Compound	Symmetry	System	Functional	Remark	Result	observed
YNiSn3	Pbcm	-	r2SCAN	-	E_form -0.4 eV atom⁻¹	-
Li8Bi2Po	No. 71	-	r2SCAN	-	shortest Li–Li bond length 2.78 Å; Li–Bi nearest-neighbor distance 2.86 Å; Li–Po nearest-neighbor distance 2.88 Å	-
Cs2TeBr6 (100) on a BaSrTi2O6 (110) [perovskite (100)] substrate	-	-	r²SCAN+rVV10	-	interface separation energy 0.21 J m⁻²; closest atomic contact across the interface 3.23 Å; interfacial dipole energy 0.48 eV	-
Sc4AsTe3	No. 194	-	r²SCAN+rVV10	-	D_calc 5.53 g cm⁻³; energy above the lowest-energy combination of other phases 3 meV atom⁻¹; cohesive energy (E_coh) 4.89 eV atom⁻¹; Fermi-level density of states 0.55 per eV per atom	-
(001) LiThSb2 surface	No. 139	-	r²SCAN+rVV10	-	surface energy per unit area 0.9 J m⁻²	-
Ba2Cu(OH)6	P21/c	-	r²SCAN+U	-	atomic volume 11 Å³ per atom	volume 10.85 Å³/atom (298 K, diffraction)
ScNb5Mo6	Immm	-	r2SCAN	-	imaginary dielectric function ε2 (interband only) at 3 eV 20; imaginary dielectric function ε2 (interband only) at 5 eV 18	-
CmSb3O9	No. 63	-	r2SCAN	-	E_hull 0.0 meV atom⁻¹; cohesive energy (E_coh) 4.78 eV atom⁻¹; D_calc 7.43 g cm⁻³; total magnetization 0.00 μB per formula unit; energy of formation including the spin-orbit interaction -1.917 eV atom⁻¹	-
Sr2Ni2Si	No. 166	-	r²SCAN+rVV10	-	layer thickness z_max − z_min from atomic coordinates 4.92 Å; layer strain upon isolation from the bulk 0.5 %; interlayer d-spacing of the bulk 9.01 Å; nearest atom-pair distance across the interlayer gap 4.00 Å	-
RbV4O9	No. 40	-	PBE+U	-	lattice parameter along the a axis 10.43 Å; b-axis length 7.235 Å; lattice constant c 12.69 Å	-
LiYbSb	Pnma	-	r²SCAN + SOC	The undoped crystal's own electrons and holes change the coefficient by 10 μV/K or more up to 10²¹ per cm³ at 300 K, up to 10²¹ at 600 K and up to 10²¹ at 900 K, and the second set's often at heavier doping and lower temperature too. Those values, of which some even have their sign reversed, hang on the overlap, and on giving electrons and holes the same relaxation time. r2SCAN can close a real gap; The holes are so heavy that they may hop rather than move in bands, which the calculation assumes	intrinsic Seebeck coefficient along the c axis at 300 K -67 uV/K; intrinsic Seebeck coefficient along the c axis at 600 K -72 uV/K; intrinsic Seebeck coefficient along the c axis at 900 K -68 uV/K	-
NaInS2	P3m1	-	LDA	-	computed band gap 1.6 eV	NaInS2 (R-3m): band gap 2.3 eV
La5Si3	No. 193	-	r2SCAN	-	total magnetic moment per atom 0.3 Bohr magnetons per atom	-
Cs2Au3Tl	No. 51	-	r2SCAN	-	plasma energy ħω_p 1.19 eV; rms electron group velocity at EF 5.62 ×10⁵ m/s; interconnect figure of merit ρλ 211 ×10⁻¹⁶ Ω m²; smallest principal plasma frequency 0.77 eV; maximum Drude plasma frequency 1.63 eV; figure of merit ρλ along the optimal transport axis 124 ×10⁻¹⁶ Ω m²	-
Ag2ZnSiSe4	I-4	-	r2SCAN	-	bulk modulus B0 57 GPa	-
Pd(AsF6)2	No. 2	conduction-band electrons	HSE06 + SOC	The electrons are so heavy that they may hop rather than move in bands, which the calculation assumes	thermopower at 300 K for a doping level of 1e+18 cm⁻³ -754 uV/K; thermopower at 300 K for a doping level of 1e+19 cm⁻³ -555 uV/K; thermopower at 300 K for a doping level of 1e+20 cm⁻³ -356 uV/K; thermopower at 300 K for a doping level of 1e+21 cm⁻³ -155 uV/K	-
BiInO3	Pna21	at 300 K	r2SCAN	-	median free path ℓ of the phonons that carry heat 50 nm; median velocity of the phonons responsible for heat conduction 2.2 km/s; κ-weighted median phonon relaxation time 17 ps	-
Nb2Sb2S7	Imm2	-	r²SCAN+rVV10	-	single-crystal elastic constant C44 15.1 GPa; single-crystal elastic constant C55 21.6 GPa; single-crystal elastic constant C66 36.1 GPa	-
Nb2CrCo3	No. 166	-	r2SCAN	-	shear modulus 80.3 GPa; Young's modulus 210 GPa; negative ratio of transverse to axial strain 0.31; D_calc 8.72 g cm⁻³; K 180 GPa; universal elastic anisotropy (AU) 0.25	-
BaMgCu	No. 139	-	r2SCAN	-	reflectance at a wavelength of 450 nm 58 %; reflectance at a wavelength of 550 nm 60 %; reflectance at a wavelength of 633 nm 69 %; reflectance at a wavelength of 650 nm 71 %	-
BaCr2Te4	Pmmn	-	r2SCAN	-	atomic volume 33 Å³ per atom	-
MgLaAg2	No. 225	-	HSE06	-	average DOS within approximately ±0.2 eV of the Fermi level 0.801 states/eV per atom; average Fermi velocity 5.127 10⁵ m/s	-
MnFeNiSi	No. 216	-	r2SCAN	-	reflection dip wavelength λ_dip 430 nm; minimum reflectance of the dip 41 %	-
Ba2FeRuO6	Fm-3m	-	r²SCAN+U	-	energy separation to the next valence band of the same spin 0.04 eV	-